First-principles data

## rocksalt TlBr
r²SCAN+rVV10 results
enthalpy of formation: -0.9 eV per atom
experiment: TlBr (Pm-3m): formation enthalpy -173.2 kJ/mol (298.15 K)

## HfSiC2 in Pmc2_1, orthorhombic
DFT-LDA results
calculated energy band gap: 0.2 eV

## LaH6P3O6 in P-1, triclinic
r²SCAN results
ratio of bulk modulus to shear modulus: 2.15
longitudinal speed of sound: 4.17 km s⁻¹
shear-wave speed c_s: 2.24 km s⁻¹
mean sound speed: 2.50 km s⁻¹
T_Debye: 323 K
κ_ph,min: 0.91 W/mK

## NbMn2Si in Fm-3m, cubic
r²SCAN results
density: 6.83 g/cm^3
formation energy ΔE_cp relative to the most competing phases: 232 meV/atom
cohesive energy per atom: 4.61 eV per atom

## PuCu3Rb2F12 in P-1, triclinic
r²SCAN+U results
absolute value of the spin moment μ_S at the Cu site (SOC included): 0.75 μ_B
absolute value of the spin moment μ_S at the Pu site (SOC included): 3.36 μ_B
net spin moment μ_S from a spin-orbit calculation: 2.86 μB per formula unit

## GaInO3 in R-3, rhombohedral
r²SCAN results
modulus of elasticity in shear: 80.7 GPa
Young's modulus E: 214 GPa
Poisson's ratio ν: 0.32
density: 6.94 g/cm^3
bulk modulus: 200 GPa
universal elastic anisotropy index: 0.53

## BiInS3 in P21/m, S on In's site
HSE results
(+/0) charge transition level above the VBM: 0.96 eV
(+/0) charge transition level below the CBM: 1.01 eV
(0/−) charge transition level above the VBM: 1.01 eV
(0/−) charge transition level below the CBM: 0.96 eV

## InZnAgSe3 in Cm, monoclinic, F-for-Se substitution (F_Se), 2a (0.5, 0, 0.27)
HSE results
(+/0) charge transition level above the VBM: 0.94 eV
(+/0) charge transition level below the CBM: 0.01 eV

## Fe2Ba3O6 in I4/mmm, tetragonal
the RPA on the spins' coupling (on r²SCAN+U's orbitals) results
FM stabilisation energy in the random-phase approximation (RPA): -154 meV per magnetic atom

## Mg2Ag2SeO6 (13-1) in C2/m, monoclinic, O-terminated, with 2 O beneath, from the bulk band edges
HSE results
surface electron affinity: 4.1 eV

## IrInRb2Te2S2 in R-3m, rhombohedral
r²SCAN+rVV10 results
density: 6.07 g/cm^3
formation energy ΔE_cp relative to the most competing phases: 73 meV/atom
cohesive energy per atom: 3.71 eV per atom

## ordered AuIn0.5Ga0.5 in C2/m, monoclinic
r²SCAN results
L*: 94
CIE 1976 a* coordinate: -1
colour coordinate b*: 0.00
CIE 1976 a,b chroma: 1

## RuPd in P-6m2, hexagonal, m/n superlattice, m = 1, n = 1
optB88-vdW results
cell volume per atom: 14 Å^3/atom

## RhGeO4 in Cmmm, orthorhombic
r²SCAN results
imaginary part of the interband dielectric function at 3 eV: 2.4
imaginary part of the interband dielectric function at 5 eV: 5.6

## AlB2-type MgB2 in P6/mmm
r²SCAN results
intrinsic resistivity at 300 K: 6 μΩ·cm
experiment: resistivity 9.6 μΩ cm (polycrystal, 300 K)

## Ba3Ge5 in Cmcm, orthorhombic
r²SCAN results
intrinsic resistivity at 300 K: 120 μΩ·cm